formula  space group  experiment  theory  K$_0$ [GPa]
ordered Sr$_{0.5}$Ca$_{0.5}$MoO$_4$  I-4m2, tetragonal  -  r2SCAN meta-GGA  72
hexagonal MgB$_2$  -  bulk modulus = 143.9 GPa (ceramic, resonant ultrasound spectroscopy)  PBE0  153